Simulation summary

At the r2SCAN level, CaPdPb [P6̄2m] shows a V/N of 23.3 Å^3/atom. Experiment gives it a volume of 23.00 Å³/atom (diffraction). At the r2SCAN level, Mo2TcAlSi5 [I4mm] shows a magnetization M of 0.00 μB/atom. According to r2SCAN+rVV10, Na3LuI6 [C2] has a calculated band gap of 3.91 eV. At the PBEsol level, Al₃PN₂ [P3m1] shows a V/N of 13.2 Å^3/atom.